crystal  space group  case  functional  remark  highest zone-center phonon frequency [cm⁻¹]  experimental value
In₄GaAs₃Sb₂  R3m  at 1.5 GPa  DFT (PBEsol)  without LO-TO splitting  223  -
In₂Ga₂S₃Se  P3m1  at 3 GPa  r2SCAN+D3(BJ)  without LO-TO splitting  348  -
gamma-silicon nitride  -  -  r2SCAN meta-GGA  without LO-TO splitting  981  Si3N4 (P63/m): highest zone-centre phonon 1047 cm⁻¹ (Raman)
3R-MoSe2  R3m  -1% uniaxial strain along [11-20]  DFT-LDA  without LO-TO splitting  349  MoSe2 (2H, P63/mmc): highest zone-centre phonon 353 cm⁻¹ (few layers, film, 2 layers, 300 K, confocal Raman)
HfRuCuSi2  I-4m2  +2.25% biaxial strain in the (001) plane  HSE06 hybrid DFT  without LO-TO splitting  533  -
CrNbF₆  I4/mmm  -  r2SCAN+U  has imaginary modes; without LO-TO splitting  654  -
FeCo₂Zn  Fm-3m  -  HISS  without LO-TO splitting  258  -
SrLaPd₂P₂  P-3m1  -  PET-MAD-S 1.6 (machine-learned potential)  without LO-TO splitting  239  -
K₂ZnSe₂  Ibam  -  vdW-DF2  without LO-TO splitting  180  -
LiAg₃Ru₂O₆  C2/m  -  r2SCAN meta-GGA  without LO-TO splitting  631  -
ordered CdS₀.₈Se₀.₂  R3m  at 4 GPa  Stillinger-Weber (force field)  without LO-TO splitting  398  -
CaZn(CO3)2  R-3  -  r2SCAN meta-GGA  without LO-TO splitting  1425  -
ZrPtGa₅  P4/mmm  -  PET-OMat-S (machine-learned potential)  without LO-TO splitting  219  -
CV₂  P-3m1  -1.2% uniaxial strain along [11-20]  GFN1-xTB (tight binding)  without LO-TO splitting  435  -
Mg₂VF₆  P4₂/mnm  -  r2SCAN+U  without LO-TO splitting  571  -
CaBiO₂F  P2₁/m  -  r2SCAN meta-GGA  without LO-TO splitting  640  -
copper(II) oxide (CuO)  P3m1  -  DFT (PBEsol)  without LO-TO splitting  476  CuO (monoclinic tenorite, C2/c): highest zone-centre phonon 633.5 cm⁻¹ (powder, in situ Raman)
BeCd₂HgSe₄  Pmm2  -  r2SCAN meta-GGA  without LO-TO splitting  464  -
Mg₂CdHgTe₄  P3m1  -1% biaxial strain in the (0001) plane  DFT (PBEsol)  without LO-TO splitting  268  -
ordered K₀.₂Na₀.₈I  R-3m  -  HSE06 hybrid DFT  without LO-TO splitting  163  -
Sc₃ZrCu₂  P4/mmm  -2.4% biaxial strain in the (001) plane  r2SCAN meta-GGA  without LO-TO splitting  213  -
Cs₂TlInBr₄  P2/m  -  MACE-MPA-0 (machine-learned potential)  without LO-TO splitting  81  -
Sr3Te2S  I4/mmm  -  r2SCAN+rVV10  without LO-TO splitting  216  -
potassium thioantimonate (K₃SbS₄)  Cmc2₁  -  BLYP  without LO-TO splitting  342  highest zone-centre phonon 390 cm⁻¹ (powder, Raman)